Simulation summary

Crystal	Symmetry	measured	Method	Result
AgBiCdSe₃	C2/m	-	r²SCAN+rVV10	total magnetic moment per atom 0.00 μB per atom
In₂GaSb₃	I-4m2	-	PBE	atomic volume 34.4 Å³/atom
nitronium nitrate (N2O5)	P63/mmc	volume 11.89 Å³/atom (diffraction)	r²SCAN+rVV10	atomic volume 11.3 Å³/atom
GaAlAs₂	R3m	-	r2SCAN	ΔEf -0.54 eV/atom